{"formula": "MgCO3 (R-3c, relative to tetramethylsilane, by magic-angle-spinning NMR, on a natural sample, for C)", "source": "measured", "NMR chemical shift [ppm]": 169}